First-principles data

Within r2SCAN, Y2Ir3Ge5 (Ibam) is found to have a volume of 17.9 Å3/atom. Within r2SCAN, Ni10PdMn (C2/m, no. 12) is found to have a volume of 11.2 Å3/atom. Li6WN4 (P42/nmc) was studied in r2SCAN, where its volume equals 9.8 Å3/atom. Within r2SCAN, Al2InNAs2 (P3m1, no. 156) is found to have a volume of 20.0 Å3/atom. BaSrLa4Mg2O10 (I422) was studied in r2SCAN+D3(BJ)-ATM, where its volume equals 15.0 Å3/atom. Within MACE-MPA-0 (machine-learned potential), Al3Ni6TiTa2 (Immm, no. 71) is found to have a volume of 13.1 Å3/atom. Within r2SCAN, MgSr4 (I4/m, no. 87) is found to have a volume of 49.1 Å3/atom. Within r2SCAN, Zr2CrIn2S6 (C2/m, no. 12) is found to have a volume of 23.8 Å3/atom. Within HISS, Cu6Ni (R-3, no. 148) is found to have a volume of 11.6 Å3/atom. L12 Ni3Co (Pm-3m) (+2.4% biaxial strain in the (001) plane) was studied in r2SCAN+rVV10 (remark: doubtful: the cells may be in different spin or electronic states, so their differences needn't come from the stated change), where its volume equals 10.6 Å3/atom. Ti2Bi3Sb (Fmm2) was studied in r2SCAN, where its volume equals 23.7 Å3/atom. Al5P4As (I-4m2, no. 119) (at a pressure of 4 GPa) was studied in GFN1-xTB (tight binding), where its volume equals 20.4 Å3/atom. MgTe (Fm-3m) was studied in PBEsol, where its volume equals 25.7 Å3/atom. Measurements on MgTe (P63mc) find a volume of 33.00 Å³/atom (diffraction). TiCdMg2 (P4/mmm) was studied in HSE12+SOC, where its volume equals 19.6 Å3/atom. Within vdW-DF-cx, Sr2GeO4 (Ama2, no. 40) is found to have a volume of 15.3 Å3/atom. Ta2Hf2MgC2 (P3m1, no. 156) was studied in r2SCAN, where its volume equals 15.9 Å3/atom. SmLi3As2 (P-3m1, no. 164) was studied in r2SCAN, where its volume equals 18.0 Å3/atom. Within r2SCAN, GaNiBa (P2_13, no. 198) is found to have a volume of 24.6 Å3/atom. Ga5Rh6Y (Cmmm, no. 65) was studied in r2SCAN, where its volume equals 14.5 Å3/atom. Within r2SCAN, ScMg2Co (P4mm) is found to have a volume of 19.1 Å3/atom. Within r2SCAN, Ir2RuCr (P4/mmm, no. 123) is found to have a volume of 13.7 Å3/atom. Within r2SCAN+rVV10, CdSiBr6 (R-3, no. 148) is found to have a volume of 26.4 Å3/atom. Within r2SCAN, Al2TeSe4 (I4/m, no. 87) ((001) plane strained biaxially by -1%) is found to have a volume of 26.4 Å3/atom. Within r2SCAN+rVV10, BiCdSb (P3m1, no. 156) is found to have a volume of 29.1 Å3/atom.